First-principles data

1. Tl₂PbTcBr₈ [P2/m, no. 10]: r2SCAN+rVV10 V/N 34.4 Å³ per atom
2. TaMo₂Si₆ [C222, no. 21]: r2SCAN meta-GGA V/N 13.7 Å³ per atom
3. K₂NaYI₆ [R3, no. 146]: r2SCAN+SOC V/N 43.8 Å³ per atom
4. Mo₄O₁₁ [Pmc2₁, no. 26]: r2SCAN+U V/N 15.5 Å³ per atom [experimental value: Mo4O11 (Pna21): volume 15.03 Å³/atom (diffraction)]
5. GdPt [Pnma, no. 62]: vdW-DF3-opt2 V/N 22.4 Å³ per atom [experimental value: volume 22.25 Å³/atom (diffraction)]
6. Pd3CuGa [Cmmm]: r2SCAN meta-GGA V/N 14.0 Å³ per atom
7. Ba3Au2Zn2As4 [P-3m1], +1.5% uniaxial strain along [1-100]: r2SCAN meta-GGA V/N 26.5 Å³ per atom
8. MnInTeO6 [Pc]: r2SCAN+U V/N 11.6 Å³ per atom
9. Mo2FePt [Pmmm]: r2SCAN meta-GGA V/N 14.4 Å³ per atom
10. Ba4In2AlGaO10 [Imm2]: SevenNet-0 (machine-learned potential) V/N 16.1 Å³ per atom
11. Cu₂Se₃ [Cmcm, no. 63]: r2SCAN+rVV10 V/N 21.3 Å³ per atom
12. BaSr3O4 [Cmmm]: r2SCAN meta-GGA V/N 18.2 Å³ per atom
13. Na₄GaVO₄ [R-3m, no. 166]: r2SCAN meta-GGA V/N 13.6 Å³ per atom
14. Ta₄HfNb₃C₄ [P1, no. 1]: HSE06 hybrid DFT V/N 14.1 Å³ per atom
15. Ca₄SiN₄ [P2₁/c, no. 14]: r2SCAN meta-GGA V/N 14.8 Å³ per atom [experimental value: volume 15.05 Å³/atom (293 K, diffraction)]
16. Rb₃NaMg₂Br₈ [P-3m1, no. 164]: r2SCAN+rVV10 V/N 34.7 Å³ per atom
17. K₂Li₂ThO₄ [C2/m, no. 12], -2.25% (001) biaxial strain: DFT (PBEsol) V/N 15.3 Å³ per atom
18. Au₂Al₂SeS₃ [C2, no. 5]: MACE-MPA-0 (machine-learned potential) V/N 22.3 Å³ per atom
19. Pt4Cu [I4/mmm]: DFT (PBEsol) V/N 14.3 Å³ per atom
20. CsKPdCl₆ [P312, no. 149]: r2SCAN+rVV10 V/N 34.5 Å³ per atom
21. MnAu14Sb [Amm2]: r2SCAN meta-GGA V/N 17.9 Å³ per atom
22. Pb5GeSn4 [R3m]: r2SCAN meta-GGA V/N 37.4 Å³ per atom
23. Fe₀.₅Au₀.₅ [Im-3m, no. 229], chemically disordered alloy: r2SCAN meta-GGA (remark: The cell didn't keep the structure that is given, since it was strained by 21%, so its values are those of a distorted form) V/N 15.1 Å³ per atom
24. Y₂Rh₃IrGe₄ [P-4m2, no. 115]: r2SCAN meta-GGA V/N 17.4 Å³ per atom
25. LaYI₂Cl₄ [R32, no. 155]: HSE06 hybrid DFT V/N 46.1 Å³ per atom
26. Zr₅MoSi₄ [P4/m, no. 83]: DFT (PBEsol) V/N 17.5 Å³ per atom
27. Mg₃CdHf₄Ni₆ [Pm, no. 6]: rVV10 V/N 17.0 Å³ per atom
28. ZrPtIn₂ [P4/mmm, no. 123]: DFT (PBEsol) V/N 19.3 Å³ per atom
29. LiH2AsO4 [Pna21]: r2SCAN meta-GGA V/N 11.3 Å³ per atom [experimental value: volume 11.31 Å³/atom (diffraction)]
30. Sb2S [P-3m1]: optB86b-vdW V/N 27.1 Å³ per atom
31. BaScCuTe₃ [Cmcm, no. 63]: DFT (PBEsol) V/N 28.0 Å³ per atom
32. CdZn₆Se₇ [R3m, no. 160]: r2SCAN+SOC V/N 23.5 Å³ per atom